Simulation summary

Within SOGGA11-X, the cadmium zinc oxide Cd₃ZnO₄ (space group Pm) (shear strain of +5.4% between the [001] and [010] directions) is found to have a theoretical minimum direct band gap of 3.175 eV. Experiment gives unstrained Cd3ZnO4 (alloy, Fm-3m) an optical gap of 2.8 eV.